DFT results

Task: estimate the DFT (PBE) result for CsScO2 in Cmce, #64.
Answer: density 3.77 g/cm³, energy above competing phases -17 meV/atom and cohesive energy 5.42 eV/atom

Q: What does DFT (r2SCAN) give for Ca2CoAlO5 in P1?
A: The volume is 11.6 Å³ per atom.

Task: estimate the DFT (r2SCAN) result for gadolinium(I) chloride in R-3m, #166.
Answer: largest atomic moment 7.26 μB, magnetisation 1.57 T, size of the spin polarisation at Fermi level 39 % and lead of parallel spins over the best other order 0.0 meV per magnetic atom

Task: estimate the PBEsol+D3(BJ) result for the (1 0 0) face of InGa2PSb2 in I-4m2, #119 (d_slab = 4.3 Å).
Answer: surface ionization energy 4.46 eV

Task: estimate the DFT (PBEsol) result for CaCuSb2 in P4/nmm, #129.
Answer: volume 22.9 Å³ per atom

Q: What does DFT (PBE) give for CuScTe2 in P63mc, #186?
A: The calculated band gap is 0.24 eV.

Task: estimate the DFT (PBEsol) result for a sheet of TaSnS4 (+2% biaxial strain in its plane).
Answer: calculated band gap 0.00 eV

When YNiSb (F-43m) at ambient pressure is measured, the thermal conductivity is 2.3 W/(m K) (300 K, lattice part).
Q: What does DFT (PBEsol) give for YNiSb in F-43m (at 1.5 GPa)?
A: The lowest optical phonon at the zone centre (negative if imaginary) is 178.1 cm⁻¹, the mean electronic relative permittivity is 18.11, the mean lattice thermal conductivity at 300 K is 10.42 W/(m K), the mean lattice thermal conductivity at 300 K with a single isotope of each element is 10.72 W/(m K), the long-wavelength refractive index (mean over directions) is 4.256 and the birefringence (extraordinary less ordinary index) is 0.000.